Calculated properties

Task: estimate the HSE06 result for CFKO₃Sr (P-6m2, No. 187).
Answer: electronic permittivity 2.20, refractive index 1.48, birefringence 0.106, reflectance below the gap 0.038 and electronic polarisability 7.66 Å³ per formula unit
In the lab, CFKO3Sr (P-6m2) shows a size of the birefringence of 0.1049 (at 1064 nm, refractive indices measured at five wavelengths).